Crystal  Symmetry  Theory  Formation energy [eV per atom]  experimental value
CoGa₃  P4₂/mnm, no. 136  HSE06 hybrid DFT  -0.13  formation enthalpy = -117.6 kJ/mol (powder, 298 K, direct synthesis calorimetry)
Pb₂ZnO₃  Immm, no. 71  r²SCAN+rVV10  -1.12  -